Simulation summary

ScIr2Ga intermetallic (#225), (110) in-plane biaxial strain of -1%
functional: GGA-PBEsol
V/N: 15 A^3/atom

Y2Si2O7 (Fd-3m)
functional: HSE
V/N: 10 A^3/atom
experiment: Y2Si2O7 (C2/m): volume 12.91 Å³/atom (100 K, diffraction)